Simulation summary

According to PBEsol, GeSi₁₃ in Cm has an average volume per atom of 20.2 Å^3/atom.
According to r2SCAN, a random alloy of GaP0.375As0.625 in P63mc has an average volume per atom of 21.8 Å^3/atom.
According to r2SCAN+U, a random alloy of Co0.25Zn0.75TiO3 in R-3 has an average volume per atom of 10.3 Å^3/atom.
At the HISS level, BaSrPb in P4/nmm shows an average volume per atom of 43.8 Å^3/atom.
According to r2SCAN+rVV10, RbPaCl14 in P1 has an average volume per atom of 29.0 Å^3/atom.
At the r2SCAN level, Gd₂Si₂O₇ in C2/m shows an average volume per atom of 13.5 Å^3/atom. When Gd2Si2O7 (P-1) is measured, the volume is 12.29 Å³/atom (diffraction).
At the r2SCAN level, La₂Be₂O₅ in C2/c shows an average volume per atom of 11.4 Å^3/atom.
At the MEAM (force field) level, Ni₃Cu₄ in C2/m shows an average volume per atom of 11.7 Å^3/atom.
According to PET-OMat-S (machine-learned potential), YRh₂B₂C in I4/mmm has an average volume per atom of 12.4 Å^3/atom.
According to r2SCAN+D3(BJ), SnPtS₂Se₂ in P3̄m1 (+1% equibiaxial strain in (0001)) has an average volume per atom of 22.6 Å^3/atom.
At the CHGNet 0.3.0 (machine-learned potential) level, Zr₂PdSi₂ in Immm shows an average volume per atom of 17.1 Å^3/atom.
According to r2SCAN, PdSe in R3m has an average volume per atom of 19.2 Å^3/atom. In the lab, PdSe (P42/mbc) shows a volume of 19.50 Å³/atom (153 K, diffraction).